Computed values

Task: estimate the HSE06 + spin-orbit coupling result for conduction electrons in NaCl-type CsF.
Answer: Seebeck coefficient at 600 K (doping 1e+18 per cm³) -482 μV/K, Seebeck coefficient at 600 K (doping 1e+19 per cm³) -289 μV/K, Seebeck coefficient at 600 K (doping 1e+20 per cm³) -139 μV/K and Seebeck coefficient at 600 K (doping 1e+21 per cm³) -78 μV/K

Task: estimate the r2SCAN+U result for BaCr2O6 [Cmcm].
Answer: density 4.33 g/cm³ and energy above competing phases 81 meV/atom

Task: estimate the DFT-r2SCAN result for BaVOF5 [Pbcm].
Answer: field gradient Vzz (Ba) -15.9 ×10²¹ V/m², field gradient's asymmetry (Ba) 0.29, quadrupole coupling size (Ba) 90.9 MHz, highest NQR line (Ba) 46.1 MHz, field gradient Vzz (V) -7.53 ×10²¹ V/m² and field gradient's asymmetry (V) 0.09

Task: estimate the DFT-PBEsol result for CoNi5Ge3 [Amm2].
Answer: volume 11.5 Å³ per atom

Task: estimate the revTPSS result for Cs2RhCl5 [P4/mmm].
Answer: net magnetic moment 0.04 μB per atom

Task: estimate the r2SCAN+rVV10 result for C10H5BrO3 [P-1].
Answer: shear modulus 5.4 GPa, Young's modulus 14.4 GPa, Poisson ratio 0.34, density 2.06 g/cm³, hydrostatic bulk modulus 13.9 GPa and universal anisotropy index 10

Task: estimate the DFT-r2SCAN result for the 121Sb Mössbauer spectrum of Ca3SbO6 [R-3].
Answer: mean isomer shift against InSb 8.32 mm/s

Task: estimate the DFT (LDA) result for MnRu3Al2 [P4/mmm] (remark: not the ground state; doubtful).
Answer: magnetocrystalline anisotropy (positive for an easy axis) -0.015 meV/atom and magnetocrystalline anisotropy per volume (positive for an easy axis) -0.188 MJ/m³

Q: What does DFT-r2SCAN give for Ni2Pt3Zn (100) [P4/mmm] (terminated by Ni2Zn over 3 Pt and, on the other side, terminated by 3 Pt over Ni2Zn)?
A: The mean surface energy is 2.10 J/m² and the mean tensile surface stress averaged over directions is 0.9 N/m.

Task: estimate the DFT-r2SCAN result for WPd5Au4 [P4/mmm].
Answer: interband ε2 (0.5 eV) 76, interband ε2 (0.75 eV) 65, interband ε2 (1 eV) 44, interband ε2 (1.25 eV) 33, interband ε2 (1.5 eV) 26 and interband ε2 (2 eV) 17

Task: estimate the PET-OMat-S (machine-learned potential) result for Cr2PtAu5 [I4/mmm].
Answer: formation energy 0.00 eV per atom

Q: What does r2SCAN+rVV10 give for TlICl [I4/mmm]?
A: The mean Bader basin volume (Tl) is 30.7 Å³, the mean Bader basin volume (I) is 45.0 Å³ and the mean Bader basin volume (Cl) is 28.9 Å³.

Task: estimate the r2SCAN+rVV10 result for Ba3Te2S [P-3m1] (at 300 K).
Answer: cubic forces at classical thermal displacements percent of harmonic 20, four phonon percent of heat carrying phonons scattering 10 and tunnelling percent of conductivity 3

Task: estimate the r2SCAN+rVV10 result for BaGdAuSe2S [Cmcm].
Answer: mean field temperature 1.7 K and Curie Weiss temperature -2.7 K

Q: What does PET-OMAD-S (machine-learned potential) give for AlLaAg2 [R-3m] (remark: without LO-TO splitting)?
A: The highest zone-center phonon frequency is 236 cm⁻¹.

Q: What does r2SCAN+rVV10 shifted to the HSE06 gap give for Cs2HfCl4F2 [C2/m]?
A: The refractive index at 589 nm (at 8° from a) is 1.63, the refractive index at 589 nm (along b) is 1.70 and the refractive index at 589 nm (nearly perpendicular to the ab plane) is 1.70.

Task: estimate the DFT-r2SCAN result for ZnTiTeO6 [P-31c].
Answer: nearest neighbours (Te–O) 1.93 Å, nearest neighbours (Ti–O) 1.96 Å and nearest neighbours (Zn–O) 2.16 Å

Q: What does DFT-HSE06 give for Li2Cu2Br5 [P-1]?
A: The calculated band gap is 0.71 eV.

Task: estimate the r2SCAN with HSE06 band edges result for the strontium self-interstitial in Sr3Ga2O6 [I4/mmm] (in the growth regime where the defect forms most readily) (remark: further charges may be stable).
Answer: formation energy with Fermi level in mid gap 2.81 eV

Q: What does DFT-r2SCAN give for SmCu2In [Fm-3m]?
A: The formation energy is -0.36 eV per atom.

Task: estimate the DFT-r2SCAN result for LaRhSe3 [Pnma].
Answer: mean electron effective mass 0.72 electron masses

Task: estimate the r2SCAN+rVV10 result for Tl2U2TiS6 [C2/m].
Answer: sizes of spin moments (with spin-orbit coupling, U) 2.01 μB, sizes of spin moments (with spin-orbit coupling, Ti) 0.91 μB and net spin moment (with spin-orbit coupling) 5.76 μB per formula unit

Q: What does SevenNet-0 (machine-learned potential) give for Cs2LiGaF6 [Fm-3m]?
A: The volume is 16.4 Å³ per atom.
Experiment gives Cs2LiGaF6 (P-3m1) a volume of 17.20 Å³/atom (diffraction).

Task: estimate the DFT-r2SCAN result for FeAl [P4/mmm].
Answer: resistivity times mean free path along worst axis 11.1 ×10⁻¹⁶ Ω m²

Q: What does DFT-r2SCAN give for La2NiCu5 [Cmcm]?
A: The states at the Fermi level is 0.51 per eV per atom.

Task: estimate the GAM result for IrSiS [P21/c] (remark: doubtful).
Answer: mean electron effective mass 0.57 electron masses

Q: What does DFT-r2SCAN give for the (20-1) surface of CaGe4O9 [C2] (ending in O over Ge, from the bulk band edges)?
A: The surface electron affinity is 4.30 eV.

Task: estimate the DFT-r2SCAN result for AgGa5S8 [P-42m].
Answer: electron Frohlich coupling 0.655, electron polaron binding 23 meV, electron polaron mass 0.28 m_e, hole Frohlich coupling 1.86, hole polaron binding 66 meV and hole polaron mass 2.8 m_e

Q: What does r2SCAN + spin-orbit coupling give for holes in BaCu4S3 [Cmcm] (remark: The undoped crystal's own electrons and holes change the coefficient by 10 μV/K or more up to 10¹⁸ per cm³ at 300 K, up to 10¹⁹ at 600 K and up to 10²⁰ at 900 K, and the second set's often at heavier doping and lower temperature too. Those values, of which some even have their sign reversed, hang on the gap, and on giving electrons and holes the same relaxation time. r2SCAN usually makes a gap too narrow. HSE06 gives these bands a gap of 0.88 eV)?
A: The highest power factor over relaxation time (300 K) is 5.6 ×10¹⁰ W/(m K² s), the highest power factor over relaxation time (600 K) is 14 ×10¹⁰ W/(m K² s) and the highest power factor over relaxation time (900 K) is 24 ×10¹⁰ W/(m K² s).

Task: estimate the HSEsol+SOC result for Sc4CdCu2Zn [R-3m] (+0.75% equibiaxial strain in (0001)).
Answer: density of states within about 0.2 eV of the Fermi level 0.562 states/eV per atom, energy relative to the unstrained cell 1.268 meV/atom and mean in-plane stress, positive in tension 1.420 GPa

Q: What does DFT-r2SCAN give for Ca2NH [Fd-3m]?
A: The quadrupole coupling size (N) is 0.547 MHz, the highest NQR line (N) is 0.410 MHz, the field gradient Vzz (H) is -0.01 ×10²¹ V/m², the field gradient's asymmetry (H) is 0.00, the quadrupole coupling size (H) is 0.0007 MHz and the highest NQR line (H) is 0.0005 MHz.

Task: estimate the DFT-r2SCAN result for NiAs-type PtBi.
Answer: electron phonon coupling lambda 0.52, three lowest branches share of lambda 47 %, superconducting temperature 0.74 K, superconducting temperature anisotropic 0.84 K, superconducting temperature by McMillan's formula 0.84 K and superconducting temperature by Allen and Dynes formula 0.85 K
As measured, it has an electron–phonon coupling constant of 0.526 (by McMillan's formula from the critical temperature, on a single crystal) and a superconducting temperature of 1.21 K (B8_1).